At the r2SCAN+rVV10 level, La3SiN (space group P4/mbm) shows a spin polarisation at Fermi level of 2 %. According to HSE06, La2Y2GePTe2 (space group P2/m) has a volume of 29 Å³ per atom. According to r2SCANh, CaHgO2 (space group R-3m) has an energy of formation of -1.9 eV per atom. At the r2SCAN level, Au5Sn6 (space group C2/m) shows a states at the Fermi level of 0.41 per eV per atom. At the r2SCAN+rVV10 level, Sr(NH3)2I2 (space group C2/m) shows an electron density of states mass of 0.38 m_e, an effective density of conduction states at 300 K of 6e+18 per cm³, a distance to the next conduction band of 0.55 eV, a hole mass of 2.2 m_e, a hole density of states mass of 3.7 m_e and an effective density of valence states at 300 K of 1.8e+20 per cm³. At the PBEsol level, ordered Cd0.6Zn0.4Se0.6S0.2Te0.2 (space group Cm) shows a lowest optical phonon at the zone centre (negative if imaginary) of 31.16 cm⁻¹. At the r2SCAN level, Ti2CoAs (space group P21/m) shows a states at the Fermi level of 0.64 per eV per atom. At the r2SCAN level, La2Pt3GaAl4 (space group P-4m2) shows an interband ε2 (3 eV) of 8.4 and an interband ε2 (5 eV) of 7.9. At the r2SCAN+U level, Li2AgUBr8 (space group P-1) shows a mean Bader basin volume (Li) of 4.1 Å³, a mean Bader basin volume (Ag) of 23.1 Å³, a mean Bader basin volume (U) of 18.8 Å³ and a mean Bader basin volume (Br) of 41.0 Å³. At the r2SCAN+rVV10 level, C20H13Br2P (space group P-1) shows a volume of 11 Å³ per atom. Measurements on it find a volume of 11.92 Å³/atom (170 K, diffraction). At the r2SCAN + spin-orbit coupling level, TaPtS5 (space group Cmcm) (remark: The undoped crystal's own electrons and holes change the coefficient by 10 μV/K or more up to 10²⁰ per cm³ at 300 K, up to 10²¹ at 600 K and up to 10²¹ at 900 K, and the second set's often at heavier doping and lower temperature too. Those values hang on the overlap, and on giving electrons and holes the same relaxation time. r2SCAN can close a real gap. HSE06 gives these bands no gap) shows a undoped Seebeck coefficient (a, 300 K) of 1 μV/K, a undoped Seebeck coefficient (b, 300 K) of 83 μV/K, a undoped Seebeck coefficient (b, 600 K) of 125 μV/K and a undoped Seebeck coefficient (b, 900 K) of 142 μV/K. According to r2SCAN, Ba2Au5Al (space group I4mm) has a volume of 27 Å³ per atom.